Computed values

AlMoB$_{4}$ in P6/mmm, ε_[1$\bar{1}$00] = -0.8%, uniaxial by HSE06 → volume 8.5 Å^3/atom
InNbHfC in P$\bar{3}$m1 by HSE06 → volume 16.6 Å^3/atom
bismuth triazide in P$\bar{1}$ by r2SCAN → volume 14.2 Å^3/atom
Ge3Sn2Se4Te in R3m by PET-OMAD-S (machine-learned potential) → volume 24.4 Å^3/atom
TaMg$_{3}$N$_{3}$ in Cmcm, biaxial ε$_{∥}$ = +2%, (100) plane by MACE-MPA-0 (machine-learned potential) → volume 13.3 Å^3/atom
SnCu$_{2}$Br$_{6}$ in R$\bar{3}$, external pressure of 8 GPa by PBEsol+D3(BJ) → volume 20.2 Å^3/atom
Dy$_{2}$SrO$_{4}$ in Pnma by r²SCAN0 → volume 14.4 Å^3/atom
SrP$_{2}$Se$_{7}$ in P2$_{1}$, spin-unpolarized by r2SCAN → volume 29.4 Å^3/atom
Ca8CuIn2 in C2/m by r2SCAN → volume 32.3 Å^3/atom
Mg$_{2}$GeS$_{4}$ in P$\bar{3}$m1 by MACE-MPA-0 (machine-learned potential) → volume 21.0 Å^3/atom
PbGeO$_{4}$ in Cmmm by SevenNet-0 (machine-learned potential) → volume 12.1 Å^3/atom
SnBi$_{2}$Cu$_{2}$O$_{4}$SeS in Cmcm by MACE-MPA-0 (machine-learned potential) → volume 15.5 Å^3/atom
cubic zirconia by r²SCAN-L → volume 11.0 Å^3/atom; vs measured: volume 10.99 Å³/atom (diffraction)
Ni$_{3}$Zr$_{3}$Sb$_{4}$ in I$\bar{4}$3d by HSE06+D3 → volume 17.6 Å^3/atom; vs measured: volume 18.60 Å³/atom (295 K, diffraction)
BeNdRbF$_{6}$ in P2$_{1}$/m by r2SCAN → volume 14.7 Å^3/atom
CoIr3Sb4Te4 in R3, -2.4% biaxial strain in the (0001) plane by PET-OMat-S (machine-learned potential) → volume 21.5 Å^3/atom
Cr$_{2}$CaSe$_{4}$ in P2/m by r2SCAN → volume 22.9 Å^3/atom
K$_{2}$SiSe$_{4}$ in C2/m by r²SCAN+rVV10 → volume 29.9 Å^3/atom
AlZr$_{2}$ in Cmcm by r2SCAN → volume 20.7 Å^3/atom
Au$_{3}$Hf$_{5}$ in P4/mmm by r2SCAN → volume 20.1 Å^3/atom
germanium diselenide in I4/mcm by r²SCAN+rVV10 → volume 22.2 Å^3/atom
SnSr$_{4}$N$_{4}$ in P$\bar{1}$ by r²SCAN+rVV10 → volume 19.1 Å^3/atom
Al$_{9}$Ir$_{4}$Sc$_{11}$ in Cmmm by r2SCAN → volume 18.7 Å^3/atom
LaNiSi2 in Cmmm by r2SCAN → volume 18.1 Å^3/atom
Zr$_{2}$MgAs$_{2}$ in P4/mbm by r2SCAN → volume 19.4 Å^3/atom
zinc cyanamide in I$\bar{4}$2d by r2SCAN → volume 13.1 Å^3/atom; vs measured: volume 13.16 Å³/atom (293 K, diffraction)
L10 IrTi by r²SCAN-L → volume 15.0 Å^3/atom; vs measured: volume 15.21 Å³/atom (diffraction)
NiFeO$_{3}$ in R$\bar{3}$ by CHGNet 0.3.0 (machine-learned potential) → volume 10.2 Å^3/atom
ScGeTe$_{4}$ in Cmc2$_{1}$ by HSE06+D3 → volume 27.0 Å^3/atom
BiAg$_{2}$BaSb in P4/nmm by r²SCAN+rVV10 → volume 27.7 Å^3/atom
Au$_{2}$Cs$_{6}$BrCl$_{3}$ in C2/m by r²SCAN+rVV10 → volume 43.7 Å^3/atom
Pb$_{2}$RuFeNb$_{2}$Li$_{2}$ in P$\bar{4}$m2, superlattice with 1/1 periodicity by SevenNet-0+D3(BJ) (machine-learned potential) → volume 15.4 Å^3/atom